Computed values

lanthanum gold antimonide (LaAuSb2) (P4/nmm) was studied in BEEF-vdW, where its volume equals 27.1 Å³ per atom. When it is measured, the volume is 25.66 Å³/atom (diffraction).

Within r²SCAN+D4, corundum-type Ti2O3 (R-3c) is found to have an elastic constant C33 of 322 GPa, an elastic constant C44 of 113 GPa and an elastic constant C66 of 99.6 GPa.

Diffusion of interstitial Sn in ordered In0.5Ga0.5As (ordered zinc-blende, charge state +2) was studied in r2SCAN meta-GGA (remark: In r2SCAN a form with the displaced host atom further from the guest, or the host further rearranged, lies up to 0.1 eV below the lowest compact form), where its migration barrier (within the (0 0 1) plane) equals 0.89 eV.

Within r²SCAN with spin–orbit coupling, ZnC2S2O6F6 (R-3) is found to have a valence spin splitting of 0.00 meV, a valence spin splitting coefficient α of 0.00 eV Å, a conduction spin splitting of 0.00 meV and a conduction spin splitting coefficient α of 0.00 eV Å.

LaBiCu2O2S2 (P4mm) was studied in r2SCAN meta-GGA, where its bulk over shear modulus equals 2.43, its longitudinal sound speed equals 4.36 km/s, its transverse sound speed equals 2.25 km/s, its mean sound speed equals 2.52 km/s, its Debye temperature equals 294 K and its minimum lattice thermal conductivity equals 0.76 W/(m K).

Within r²SCAN+rVV10 with HSE06 band edges, strontium (10-11) (P63/mmc) on a silicon diselenide (010) (Ibam) substrate (remark: this method failed a lab check: a barrier's change between two metals on one substrate) is found to have an electron barrier of 0.558 eV and a hole barrier of 2.10 eV.

In2Al5P6As (R3m) (ε_biax = +0.75% in the (11-20) plane) was studied in GGA-PBEsol, where its hole mass (harmonic mean over directions) equals 0.320 m_e, its energy relative to the unstrained cell equals 1.182 meV/atom and its mean in-plane stress, positive in tension equals 1.157 GPa.

lithium palladium oxide (Li2PdO2) (Immm) was studied in HSE06+BSE, where its energy of the lowest bright exciton equals 3.222 eV.

Within r²SCAN with HSE06 band edges, the Pd self-interstitial (Pd_i) in rubidium palladium hydride (Rb3PdH5) (P4/mbm) (at the chemical potentials of the host's decomposition phases) (remark: further charges may be stable) is found to have a formation energy with Fermi level at valence band top (charge +3) of 0.65 eV, a formation energy with Fermi level at valence band top (charge +2) of -0.27 eV, a formation energy with Fermi level at valence band top (charge +1) of 0.18 eV and a formation energy with Fermi level at valence band top (charge 0) of 1.07 eV.

Within GGA-PBEsol, Mg3Cd3S4Se2 (P3m1) (-1.5% biaxial strain in the (0001) plane) is found to have a mean electron mass of 0.17 electron masses.

Ba2Mg(BO3)2 (R-3m) was studied in r2SCAN meta-GGA, where its highest phonon frequency equals 1330 cm-1, its highest longitudinal phonon frequency at gamma equals 1330 cm-1, its mean phonon frequency equals 458 cm-1, its Debye temperature of the mean phonon frequency equals 879 K, its widest phonon gap equals 252 cm-1 and its zero point energy equals 85.2 meV/atom.

ordered GaAs0.2Sb0.8 (I-4) (ε_biax = +1.5% in the (110) plane) was studied in HSE06 hybrid DFT, where its volume equals 28.1 Å³ per atom.